Task: estimate the r2SCAN with HSE06 band edges result for the largely disordered BeHf/a-Al2O3 interface, with 2 interfacial O atoms per nm² (remark: a learned potential made the glass; doubtful).
Answer: barrier height Φ_Bp 4.953 eV

Task: estimate the HSE06 hybrid DFT result for ordered SrNiSi2.5Ge0.5 [Amm2] (2 GPa).
Answer: D(E) averaged from about 0.2 eV below to about 0.2 eV above E_F 0.248 states/eV per atom

Q: What does r2SCAN meta-GGA give for NaEuTl2 [Fm-3m]?
A: The bare Drude plasma energy is 4.23 eV, the lowest plasmon frequency is 10.46 eV, the −ε_1/ε_2 at 633 nm is 1.3, the α_s (opaque sample) is 28 %, the luminous transmittance of a 10 nm thick film is 39 % and the average interband ε₂ between 800 and 2500 nm is 46.

Task: estimate the r2SCAN meta-GGA result for Zr9Co7In14 [Fm-3m].
Answer: Zr RMS displacement per axis at 298 K 0.077 Å, Co RMS displacement per axis at 298 K 0.077 Å and In RMS displacement per axis at 298 K 0.092 Å

Q: What does r2SCAN meta-GGA give for Li_i-V_Si in alpha-quartz SiO2 [P3221] (remark: the host may rearrange around v_Si–Li_i(-1))?
A: The charge-state transition level (−/2−) referenced to the VBM is 2.99 eV.

Q: What does r2SCAN meta-GGA give for YCoGa4 [Pmma]?
A: The reflectance at 450 nm is 57 %, the reflectance at 550 nm is 56 %, the reflectance at 633 nm is 56 % and the reflectance at 650 nm is 57 %.

Q: What does r2SCAN+rVV10 give for Na2BaPbCl6 [R3]?
A: The electron effective mass is 1.10 mₑ.

Q: What does DFT (PBEsol) give for beta-ZrSi (+1.5% axial strain in the [100] direction)?
A: The atomic volume is 17.4 Å3/atom.
In the lab, unstrained ZrSi (Cmcm) shows a volume of 17.49 Å³/atom (diffraction).

Q: What does r2SCAN+rVV10 shifted to the HSE06 gap give for SO3 [P21/c]?
A: The long-wavelength refractive index is 1.65, the optical permittivity ε_opt is 2.71, the index of refraction n for 589 nm light is 1.66, the static electronic birefringence is 0.026, the birefringence Δn at 589 nm is 0.025 and the constringence is 69.

Q: What does r2SCAN+rVV10 give for C4H12BKO12Sr [P1]?
A: The elastic stiffness C45 is 0.2 GPa, the elastic stiffness C46 is -1.3 GPa and the elastic stiffness C56 is 3.5 GPa.

Q: What does r2SCAN meta-GGA give for Y3MgC [Pm-3m]?
A: The net magnetic moment μ is 0.22 μ_B/atom.

Q: What does a learned potential give for amorphous Si14Ga13Te73?
A: The mass density (ρ) is 4.921 g/cm³, the total atom concentration is 27.921 atoms/nm³ and the ⟨CN⟩ is 2.656.

Q: What does PBEsol+D3(BJ) give for 4H-ZnS?
A: The calculated lowest direct bandgap is 2.041 eV.
As measured, it has a band gap of 3.85 eV (4H).

Q: What does r2SCAN meta-GGA give for Pt4NiCd [P4/mmm] (remark: doubtful: the run may have ended in a false, metastable or unconverged electronic or spin state)?
A: The net magnetic moment μ is 0.00 μ_B/atom.

Q: What does r2SCAN+rVV10 give for InSnS3 [P-31m]?
A: The EFG V_zz (S) is 10.6 ×10²¹ V/m², the EFG asymmetry parameter η at the S site is 0.20, the abs(C_Q) for S is 17.8 MHz and the position of the highest-frequency peak in the sulfur NQR spectrum is 8.95 MHz.

Task: estimate the r2SCAN+U result for BaCr(BO3)2 [P-1].
Answer: energy above the hull (EAH) 86 meV/atom and calculated density 4.32 g/cm³

Task: estimate the r2SCAN+rVV10 result for Ba3P14(010)/CaO2(001).
Answer: work of separation W_sep 1.13 J/m2, shortest film–substrate distance 1.59 Å and interface dipole barrier 1.22 eV

Task: estimate the r2SCAN meta-GGA result for NbVMo [I4mm].
Answer: EFG V_zz (Nb) -3.02 ×10²¹ V/m², EFG asymmetry parameter η at the Nb site 0.00, abs(C_Q) for Nb 23.4 MHz, position of the highest-frequency peak in the niobium NQR spectrum 3.90 MHz, EFG V_zz (V) 0.46 ×10²¹ V/m² and EFG asymmetry parameter η at the V site 0.00

Q: What does MACE-MPA-0+D3(BJ) (machine-learned potential) give for orthorhombic CuGeO3 (remark: not the ground state)?
A: The wavenumber of the lowest-lying optical phonon at the Brillouin zone centre (negative if imaginary) is 56.68 1/cm.

Task: estimate the rVV10 result for laitakarite (Bi4Se3) ((10-10) plane strained biaxially by +2%).
Answer: atomic volume 32.5 Å3/atom
In experiments on unstrained Bi4Se3 (R-3m), the volume is 30.08 Å³/atom (diffraction).

Q: What does r2SCAN meta-GGA give for KZn4(BO3)3 [P2/c]?
A: The energy above the hull (EAH) is 14 meV/atom, the cohesive energy is 5.12 eV/atom and the calculated density is 3.69 g/cm³.

Task: estimate the r2SCAN with spin–orbit coupling result for Hg3Te2S [Cmc21] (remark: The undoped crystal's own electrons and holes change the coefficient by 10 μV/K or more up to 10¹⁹ per cm³ at 300 K, up to 10²⁰ at 600 K and up to 10²⁰ at 900 K, and the second set's often at heavier doping and lower temperature too. Those values, of which some even have their sign reversed, hang on the gap, and on giving electrons and holes the same relaxation time. r2SCAN usually makes a gap too narrow).
Answer: intrinsic thermopower at 300 K -82 μV K⁻¹, intrinsic thermopower at 600 K -76 μV K⁻¹ and intrinsic thermopower at 900 K -72 μV K⁻¹

Q: What does r2SCAN meta-GGA give for Gd3ONTe2 [Pnma]?
A: The elastic stiffness C44 is 31.9 GPa, the elastic stiffness C55 is 34.1 GPa and the elastic stiffness C66 is 19.0 GPa.

Task: estimate the r2SCAN with HSE06 band edges result for As on Ga's site in zinc-blende GaAs [F-43m].
Answer: E_ZPL (hole capture, initial charge 0) 0.73 eV, Franck-Condon shift d_FC for capture of a hole by a center of charge 0 0.18 eV, ⟨ħω⟩ (h⁺ capture, initial q = 0) 24 meV, lower-bound Huang-Rhys factor for capture of a hole by the defect with charge 0 7.4, classical hole capture barrier (q = 0) 0.43 eV and peak emission energy E_em for hole capture at charge 0 (if radiative) 0.55 eV

Task: estimate the GW (G₀W₀@r2SCAN) result for NaZnAsS4 [I-4] (start: r²SCAN).
Answer: calculated band gap 3.89 eV

Task: estimate the Boltzmann equation in PET-MAD, on a structure that the potential relaxed and DFT didn't result for HgCdS2 [P-4m2] (temperature: 300, grain: 50).
Answer: off-diagonal fraction κ_OD/κ_L at 300 K (phonon Boltzmann transport, MLFF) 12.29 %, proportion of heat-carrying phonon scattering due to 4-phonon interactions at 300 K (Peierls-Boltzmann equation, machine-learning force field) 42.9 %, Λ at κ_cum/κ_L = 0.5 (MLP-based phonon BTE, 300 K) 5.5 nm, κ_lat (a axis, 300 K, MLIP-BTE) 1.01 W/m-K, MLIP-based phonon thermal conductivity in the b direction at 300 K from Boltzmann transport theory 1.01 W/m-K and κ_ph ∥ c (300 K, BTE, ML potential) 0.66 W/m-K

Task: estimate the r2SCAN meta-GGA result for ScMg5Ag4 [P4/mmm].
Answer: DOS at E_F 0.46 per eV per atom

Task: estimate the r2SCAN with spin–orbit coupling result for n-type carriers in BaWO4 [Cmcm].
Answer: max. power factor/τ (Seebeck magnitude ≥ 100 μV/K, T = 300 K) 3.6 ×10¹⁰ W/(m K² s)

Task: estimate the r2SCAN+rVV10 and r2SCAN result for ordered Hg0.5Cd0.5Te [P-4m2].
Answer: average electronic dielectric constant 10.74

Q: What does r2SCAN+U+rVV10 give for α-VO(SO4)?
A: The energy above the hull (EAH) is 11 meV/atom and the calculated density is 3.52 g/cm³.
In the lab, it shows a density of 3.36 g/cm³ (α, powder, X-ray density).

Task: estimate the r2SCAN+U result for Rb3UF7 [Cm].
Answer: specific heat c_v at 298 K 0.401 J/g·K

Task: estimate the rVV10 result for HfVSe3Te [P3m1] (on the lattice of HfSnSe3Te).
Answer: D(E) averaged from about 0.2 eV below to about 0.2 eV above E_F 0.750 states/eV per atom, spin polarisation in the vicinity of the Fermi level 75.60 % and maximum local spin moment 1.545 μ_B